Within optB88-vdW, tetragonal lead titanium oxide (P4mm, #99) (+0.8% biaxial strain parallel to (001)) is found to have a volume of 13 Å3/atom. Measurements on unstrained PbTiO3 (P4mm) find a volume of 12.62 Å³/atom (298 K, diffraction). Within DFT (LDA), orthorhombic AlCuLi (Pnma, #62) is found to have a volume of 13 Å3/atom. tetragonal Cu₇Ir (P4/mmm, #123) was studied in DFT-PBEsol, where its volume equals 12 Å3/atom. cubic Au₂Ca (Fd-3m, #227) was studied in DFT-r2SCAN, where its volume equals 21 Å3/atom. In experiments on Au2Ca (Imma), the volume is 21.88 Å³/atom (diffraction). Within DFT-r2SCAN, orthorhombic NiSr₂O₃ (Cmcm, #63) is found to have a volume of 17 Å3/atom. Within r2SCAN+rVV10, monoclinic Al₂Li₂SeSCl₄ (P2/c, #13) is found to have a volume of 23 Å3/atom. trigonal WSi₂C₃ (P3m1, #156) was studied in PET-OMat-S (machine-learned potential), where its volume equals 11 Å3/atom. orthorhombic ordered MgTe₀.₅S₀.₅ (Pbam, #55) was studied in DFT-PBE, where its volume equals 29 Å3/atom. fluorite-type mercury difluoride was studied in DFT-HSE06, where its volume equals 14 Å3/atom. As measured, it has a volume of 14.17 Å³/atom (diffraction). Within DFT-r2SCAN, B2 PtSc is found to have a volume of 18 Å3/atom. When it is measured, the volume is 17.45 Å³/atom (diffraction). monoclinic MgBr₂·2H₂O (C2/m, #12) was studied in DFT-PBE, where its volume equals 16 Å3/atom. Within DFT-r2SCAN, rhombohedral OsLi₂Si (R-3m, #166) is found to have a volume of 13 Å3/atom. Bi2MgI2 (R-3m) was studied in r2SCAN+rVV10, where its volume equals 36 Å3/atom. Within r2SCAN+U, monoclinic AlMnLa₂O₆ (P2₁/c, #14) is found to have a volume of 12 Å3/atom. Within DFT-r2SCAN, tetragonal AlBaNaF₆ (P4₂/mmc, #131) is found to have a volume of 15 Å3/atom. As measured, AlBaNaF6 (Pna21) has a volume of 13.93 Å³/atom (diffraction). rhombohedral GaFe₄LiO₈ (R3m, #160) was studied in DFT-r2SCAN, where its volume equals 10 Å3/atom. tetragonal Pd₂CsAs₂ (P4/mmm, #123) was studied in DFT-r2SCAN, where its volume equals 26 Å3/atom. Within revTPSS, tetragonal ordered InP₀.₅As₀.₅ (P-4m2, #115) is found to have a volume of 27 Å3/atom. Within DFT-r2SCAN, cubic PbPt₂ (Fd-3m, #227) is found to have a volume of 19 Å3/atom. Within r2SCAN+rVV10, hexagonal HfGa₂S₄ (P6₃/mmc, #194) is found to have a volume of 22 Å3/atom. Ru5Ir (R32) was studied in DFT-PBE, where its volume equals 14 Å3/atom. cubic GaIrOsZr (F-43m, #216) was studied in DFT-r2SCAN, where its volume equals 16 Å3/atom. hexagonal boron nitride (P-6m2, #187) was studied in r2SCAN+rVV10, where its volume equals 9 Å3/atom. In the lab, BN (F-43m) shows a volume of 5.91 Å³/atom (diffraction). Within r2SCAN+rVV10, triclinic Ge₂SiH (P1, #1) is found to have a volume of 18 Å3/atom. Na4Co2Ge3O10 (C2/m) was studied in r2SCAN+U, where its volume equals 11 Å3/atom. Within r2SCAN+rVV10, Cs2Ba(TeO3)2 (R-3m) is found to have a volume of 23 Å3/atom. tetragonal Rh₂CsAs₂ (I4/mmm, #139) was studied in DFT-r2SCAN, where its volume equals 24 Å3/atom. 3C-SiC (F-43m) (at 6 GPa) was studied in GFN1-xTB (tight binding), where its volume equals 11 Å3/atom. When SiC (F-43m) at ambient pressure is measured, the volume is 10.35 Å³/atom (diffraction). Within DFT-HSE06, trigonal Mg₂SrN₂ (P-3m1, #164) is found to have a volume of 14 Å3/atom. Within r2SCAN+rVV10, rhombohedral NbTi₂AgS₆ (R-3, #148) is found to have a volume of 19 Å3/atom. orthorhombic MgSr₂P₂ (Cmc2₁, #36) was studied in r2SCAN+rVV10, where its volume equals 27 Å3/atom. tetragonal LiBGeO₄ (I-4, #82) was studied in PET-OMAD-S (machine-learned potential), where its volume equals 10 Å3/atom. As measured, it has a volume of 9.99 Å³/atom (diffraction).